Computed values

LiBaTiF6 (C2/c, No. 15) / r2SCAN+U / formation enthalpy -3.8 eV/atom
Mn4Fe2AlGa (Pmmm, No. 47) / GGA-PBEsol / formation enthalpy -0.1 eV/atom
IrRu4Ag (P3m1, No. 156) / GGA-PBEsol / formation enthalpy 0.1 eV/atom
ZrTiN (Cmmm, No. 65) / r²SCAN / formation enthalpy -1.4 eV/atom
LaYBi (P4/nmm) / r²SCAN / formation enthalpy -0.9 eV/atom
Ca2Co2P2N (C2/m, No. 12) / r²SCAN / formation enthalpy -0.9 eV/atom
K2SeCl4I2 (I4/mmm, No. 139) / vdW-DF3-opt2 / formation enthalpy -1.2 eV/atom
LaCo2Ni (R3m, No. 160) / r²SCAN / formation enthalpy -0.1 eV/atom
TiGe (P2_13, No. 198) / GGA-PBEsol / formation enthalpy -0.5 eV/atom
TaMo (Cmmm, No. 65) / r²SCAN / formation enthalpy -0.1 eV/atom
LiNiPdSb (P4/nmm, No. 129) / GGA-PBEsol / formation enthalpy -0.5 eV/atom
Ga2Al2Sb3P7 (Imm2, No. 44) / SevenNet-0 (machine-learned potential) / formation enthalpy -0.2 eV/atom
norsethite barium magnesium carbonate (R-3c, No. 167) / r²SCAN / formation enthalpy -2.3 eV/atom; vs lab value: formation enthalpy = -2351 kJ/mol (298.15 K, temperature dependence of the solubility product)
Pb2CGe (P-4m2, No. 115) / r2SCAN+SOC (remark: doubtful: it includes the strain energy of another functional's geometry) / formation enthalpy 1.0 eV/atom
Ru2O3(SO4) (P-1, No. 2) / r2SCAN+rVV10 / formation enthalpy -1.2 eV/atom
CsKNbCl6 (P-31c, No. 163) / r2SCAN+rVV10 / formation enthalpy -1.9 eV/atom
Ti2TaVGe2 (P-4m2, No. 115) / GGA-PBEsol / formation enthalpy -0.6 eV/atom
HgZnI4 (I-4) / DFT-LDA / formation enthalpy -0.4 eV/atom
Rb2PuI2Br4 (C2/m, No. 12) / r2SCAN+rVV10 / formation enthalpy -1.7 eV/atom
CsInF4 (Pbcm, No. 57) / r²SCAN / formation enthalpy -2.9 eV/atom
Cs3Cu2I (P4/mmm, No. 123) / HSE / formation enthalpy -0.3 eV/atom
Gd4RhCd (F-43m) / r²SCAN / formation enthalpy -0.5 eV/atom
Pd6Au2O9 (C2/c) / r²SCAN / formation enthalpy -0.4 eV/atom
Hg4CdTeS4 (I-4, No. 82) / r2SCAN+rVV10 / formation enthalpy -0.3 eV/atom